DFT results

Crystal & Symmetry & System & Theory & Remark & Result & lab value \\
\hline
SrZrFe4Ge4 & C2/m & no spin & DFT-PBEsol & - & cell length a 11.00 Å; length of lattice vector b 4.139 Å; c 7.388 Å; mass density 7.339 g/cc; average distance from each atom to its closest neighbor 2.414 Å & - \\
MgCd3SeTe3 & P3m1 & +1.5% uniaxial strain along [11-20] & DFT-HSE06 & - & cell length a 4.545 Å; c 14.81 Å; mass density 5.104 g/cc; average distance from each atom to its closest neighbor 2.759 Å; shortest Cd–X distance (X in the first shell) 2.666 Å; maximum distance from Cd to its first-shell neighbors 2.849 Å & - \\
B$_{8}$Co$_{3}$Fe$_{5}$ & Cm & Co-site Zn (Zn$_\text{Co}$) (site 1 of 2), substituted fraction x = 1/6 & DFT-r2SCAN & doubtful & cell length a 10.90 Å; length of lattice vector b 5.878 Å; c 3.994 Å; average distance from the dopant site to its 7 nearest neighbors 2.242 Å; change in average atomic volume 1.714 % & - \\
CdHg$_{4}$SSe$_{4}$ & I$\bar{4}$m2 & - & DFT-r2SCAN & - & cell length a 4.337 Å; c 30.50 Å; mass density 7.309 g/cc; average distance from each atom to its closest neighbor 2.640 Å; separation of the closest pair of atoms 2.586 Å & - \\
Mn$_{2}$SSe$_{2}$ & - & free-standing 2D crystal, 2L, parallel orientation, Se eclipsing Se & r²SCAN+rVV10 & - & cell length a 3.561 Å; average distance from each atom to its closest neighbor 2.504 Å; vertical distance between the top and bottom atoms 15.40 Å; distance between the centres of the two layers 9.496 Å & - \\
Al$_{2}$Ca$_{3}$O$_{12}$Si$_{3}$ & Ia$\bar{3}$d & - & RPBE & - & cell length a 12.077 Å & a = 11.851 Å (grossular, synthetic) \\
WCrNi & Imma & - & DFT-r2SCAN & - & cell length a 4.567 Å; length of lattice vector b 4.764 Å; c 6.827 Å; mass density 13.17 g/cc; average distance from each atom to its closest neighbor 2.460 Å; average distance from W to its 16 nearest neighbors 2.798 Å & - \\
tantalum nickel sulfide & Cmcm & - & vdW-DF2 & - & cell length a 3.539 Å; length of lattice vector b 12.611 Å; c 15.617 Å & a = 3.415, b = 12.146, c = 15.097 Å (orthorhombic, earlier experimental structure determination, on the paper's own axes) \\
BrN$_{3}$Pb & Pnma & - & DFT-r2SCAN & - & cell length a 7.946 Å; length of lattice vector b 4.262 Å; c 11.27 Å; mass density 5.730 g/cc; average distance from each atom to its closest neighbor 1.832 Å; separation of the closest pair of atoms 1.154 Å & - \\
AlNbPd$_{2}$ & P6$_{3}$/mmc & - & DFT-r2SCAN & - & cell length a 4.249 Å; c 8.246 Å; mass density 8.572 g/cc; average distance from each atom to its closest neighbor 2.606 Å; average distance from Nb to its 8 nearest neighbors 2.794 Å & - \\
Mn$_{3}$RuTi$_{4}$ & Pmmm & -1.6% (001) biaxial strain & DFT-PBEsol & - & cell length a 2.926 Å; length of lattice vector b 4.150 Å; c 8.505 Å; mass density 7.354 g/cc; average distance from each atom to its closest neighbor 2.537 Å; shortest Ru–X distance (X in the first shell) 2.539 Å & - \\
orthorhombic zinc germanium nitride & - & - & B3LYP & - & cell length a 5.506 Å; length of lattice vector b 6.494 Å; c 5.239 Å & a = 6.44, b = 5.467, c = 5.191 Å (ordered orthorhombic, wurtzite-derived, Pna21 setting, x-ray diffraction, on the paper's own axes) \\
Mn$_{3}$Pt & Pm$\bar{3}$m & ferromagnetic alignment & DFT-PBEsol & - & cell length a 3.590 Å; mass density 12.91 g/cc; average distance from each atom to its closest neighbor 2.539 Å & - \\
Ca$_{3}$Ni$_{6}$Pd$_{2}$Pt & C2/m & Ni-site Ag (Ag$_\text{Ni}$), substituted fraction x = 1/18 & DFT-r2SCAN & - & cell length a 8.796 Å; length of lattice vector b 5.033 Å; c 9.041 Å; average distance from the dopant site to its 7 nearest neighbors 2.659 Å; change in average atomic volume 1.576 % & - \\
Mg2SnHg2S5 & R3m & at 4 GPa & DFT-r2SCAN & - & cell length a 3.783 Å; c 46.99 Å; mass density 6.235 g/cc; average distance from each atom to its closest neighbor 2.646 Å; shortest S–X distance (X in the first shell) 2.570 Å; maximum distance from S to its first-shell neighbors 2.826 Å & - \\
BiSb$_{2}$ScSe$_{2}$Te$_{4}$ & Pm & +1% (010) biaxial strain & r²SCAN+D3(BJ) & - & cell length a 7.398 Å; length of lattice vector b 4.136 Å; c 10.57 Å; mass density 6.167 g/cc; average distance from each atom to its closest neighbor 2.855 Å; shortest Bi–X distance (X in the first shell) 2.975 Å & - \\
As$_{4}$Ga$_{7}$Sb$_{3}$ & R3m & - & DFT-r2SCAN & - & cell length a 4.155 Å; c 71.24 Å; mass density 5.394 g/cc; average distance from each atom to its closest neighbor 2.497 Å; shortest As–X distance (X in the first shell) 2.451 Å; maximum distance from As to its first-shell neighbors 2.519 Å & - \\
AlNY$_{3}$ & Pm$\bar{3}$m & - & DFT-r2SCAN & - & cell length a 4.769 Å; mass density 4.711 g/cc; average distance from each atom to its closest neighbor 2.582 Å; shortest N–X distance (X in the first shell) 2.384 Å; maximum distance from N to its first-shell neighbors 2.384 Å & - \\
AlC$_{3}$Nb$_{4}$ MAX phase & - & - & PBE+D3 & - & cell length a 3.120 Å; c 24.059 Å & a = 3.13, c = 24.121 Å (powder, X-ray diffraction) \\
Mg$_{3}$NSb & Pm$\bar{3}$m & at 10 GPa & DFT-r2SCAN & - & cell length a 4.206 Å; mass density 4.657 g/cc; average distance from each atom to its closest neighbor 2.277 Å; shortest N–X distance (X in the first shell) 2.103 Å; maximum distance from N to its first-shell neighbors 2.103 Å; ΔV/V$_{0}$ -8.998 % & - \\
delafossite AgInO2 & R-3m & - & DFT-r2SCAN & - & cell length a 3.290 Å; c 18.96 Å; mass density 7.137 g/cc; average distance from each atom to its closest neighbor 2.108 Å; average distance from In to its 6 nearest neighbors 2.184 Å & a = 3.277, c = 18.878 Å (diffraction) \\
Br$_{4}$Cl$_{2}$Rb$_{2}$Te & I4/m & Te-site Al (Al$_\text{Te}$), substituted fraction x = 1/4 & DFT-PBEsol & - & cell length a 7.283 Å; c 10.80 Å; average distance from the dopant site to its 6 nearest neighbors 2.442 Å; change in average atomic volume -2.924 % & - \\
CuGe$_{4}$Se$_{3}$Te$_{2}$ & I4mm & at 3 GPa & DFT-r2SCAN & - & cell length a 3.945 Å; c 28.21 Å; mass density 6.399 g/cc; average distance from each atom to its closest neighbor 2.590 Å; shortest Cu–X distance (X in the first shell) 2.615 Å; maximum distance from Cu to its first-shell neighbors 2.790 Å & - \\
Hg$_{2}$Pt & P4/mmm & - & DFT (LDA) & - & cell length a 4.671 Å; c 2.907 Å & a = 4.687, c = 2.913 Å (diffraction) \\
tetragonal BaC2 & I4/mmm & - & optB86b-vdW & - & cell length a 4.333 Å; c 7.204 Å & a = 4.396, c = 7.109 Å (tetragonal, CaC2 type) \\
Ba2InSbO6 & Fm-3m & Ge substituting for In, 1 in 4 & DFT-r2SCAN & - & cell length a 8.268 Å; average distance from the dopant site to its 6 nearest neighbors 2.025 Å; change in average atomic volume -0.992 % & - \\
EuPd2Si2 & I4/mmm & - & BLYP & - & cell length a 4.370 Å; c 10.019 Å & a = 4.16 Å (50 K) \\
chalcopyrite AlAs$_{2}$Ga & I$\bar{4}$2d & - & DFT-r2SCAN & - & cell length a 5.672 Å; c 11.35 Å & - \\
ScNbO4 & P-4m2 & - & DFT-r2SCAN & - & cell length a 3.496 Å; c 5.200 Å; mass density 5.275 g/cc; average distance from each atom to its closest neighbor 2.010 Å; minimum Nb–neighbor distance d$_{min}$ 1.971 Å & - \\
AlSiO3 & P-31m & - & DFT-HSE06 & - & cell length a 4.708 Å; c 5.590 Å; mass density 3.190 g/cc; average distance from each atom to its closest neighbor 1.706 Å; shortest Si–X distance (X in the first shell) 1.659 Å; maximum distance from Si to its first-shell neighbors 1.659 Å & - \\
beta-gallium(III) selenide & - & - & DFT-PBEsol & - & cell length a 6.658 Å; length of lattice vector b 11.678 Å; c 6.641 Å; β 108.72 deg & a = 6.66 Å (diffraction structure determination, on the paper's own axes) \\
CsCoCl3 & P63/mmc & - & DFT-r2SCAN & - & cell length a 7.249 Å; c 5.978 Å; mass density 3.639 g/cc; average distance from each atom to its closest neighbor 2.683 Å; shortest Co–X distance (X in the first shell) 2.447 Å; maximum distance from Co to its first-shell neighbors 2.447 Å & a = 7.202, c = 6.032 Å (diffraction) \\